First-principles data

* LiRh6Si4 (P-6m2): r²SCAN B0 203 GPa
* rock-salt scandium antimonide: MACE-MPA-0 (machine-learned potential) B0 66 GPa [experiment: bulk modulus = 58 GPa (powder, synchrotron X-ray diffraction under pressure)]